{"formula": "monoclinic Cu2NiS3", "sg": "Cc", "xc": "r²SCAN", "computed band gap [eV]": 0.0}
{"formula": "RbBiZnF6", "sg": "P-31c", "xc": "HSE06", "computed band gap [eV]": 5.9}
{"formula": "cubic UO3", "sg": "Pm-3m", "measured": "band gap 2.17 eV (experimental value quoted from Idriss)", "xc": "HSE06", "computed band gap [eV]": 3.3}
{"formula": "tetragonal CuSnAs2", "sg": "I-42d", "xc": "r²SCAN", "computed band gap [eV]": 0.0}
{"formula": "tetragonal Mg4HfPd5", "sg": "P4/mmm", "xc": "r²SCAN", "computed band gap [eV]": 0.0}
{"formula": "KLiSO4", "sg": "Pna21", "xc": "r²SCAN", "computed band gap [eV]": 6.2}
{"formula": "orthorhombic Ca3Zr2O7", "sg": "Cmc21", "xc": "G0W0 with spin-orbit coupling", "computed band gap [eV]": 6.3}
{"formula": "monoclinic Sr2CaCoS6", "sg": "P21/c", "case": "nonmagnetic calculation", "xc": "HSEsol", "computed band gap [eV]": 0.0}
{"formula": "rhombohedral Ta7V", "sg": "R-3m", "xc": "optB88-vdW", "computed band gap [eV]": 0.0}
{"formula": "Cu4Se5S", "sg": "Pmmn", "xc": "HSE06", "computed band gap [eV]": 0.0}
{"formula": "tetragonal MoWO6", "sg": "P4mm", "xc": "LAK", "computed band gap [eV]": 0.6}
{"formula": "monoclinic Li8Se3SO16", "sg": "P2", "xc": "GW (G0W0 from r2SCAN)", "computed band gap [eV]": 7.5}
{"formula": "cadmoselite (CdSe)", "case": "biaxial ε∥ = -1%, (10-10) plane", "measured": "unstrained CdSe (P63mc): band gap 1.74 eV (300 K)", "xc": "r2SCAN0", "computed band gap [eV]": 2.5}
{"formula": "LaY0.375V0.625O3", "sg": "Pnma", "case": "random substitutional alloy", "xc": "HSE06", "computed band gap [eV]": 2.7}
{"formula": "cubic PdCuSc2", "sg": "Fm-3m", "xc": "HSE06", "computed band gap [eV]": 0.0}
{"formula": "rhombohedral CsSbTe2", "sg": "R3m", "case": "shear strain of +1.2% between the [0001] and [11-20] directions", "xc": "HSE06", "computed band gap [eV]": 1.1}
{"formula": "rhombohedral SbSiTe3", "sg": "R-3", "measured": "band gap 0.6 eV (powder, optical absorption edge)", "xc": "HSE06+D3", "computed band gap [eV]": 0.7}
{"formula": "monoclinic BaSr3Mg2As4", "sg": "Cm", "case": "+1.5% strain applied along the [001] axis", "xc": "TASK", "computed band gap [eV]": 2.2}
{"formula": "B-Ta2O5", "measured": "Ta2O5 (phase not stated): band gap 3.9 eV", "xc": "GW (G0W0 from r2SCAN)", "computed band gap [eV]": 4.7}
{"formula": "wurtzite GaN", "sg": "P63mc", "case": "+3% biaxial strain in the (11-20) plane", "measured": "unstrained GaN (wurtzite, P63mc): band gap 3.5 eV (300 K)", "xc": "PBEsol", "computed band gap [eV]": 1.3}
{"formula": "tetragonal RuO4", "sg": "I-42m", "xc": "r²SCAN", "computed band gap [eV]": 2.9}
{"formula": "hexagonal MoCu", "sg": "P63/mmc", "xc": "HISS", "computed band gap [eV]": 0.0}
{"formula": "monoclinic CuGaSeS", "sg": "Cc", "measured": "CuGaSeS (I-42d): band gap 2.08 eV (experimental value quoted from Samanta)", "xc": "HSE06", "computed band gap [eV]": 1.7}
{"formula": "tetragonal BaScGeF", "sg": "P4/nmm", "case": "fixed BaAlGeF cell", "xc": "WC", "computed band gap [eV]": 0.0}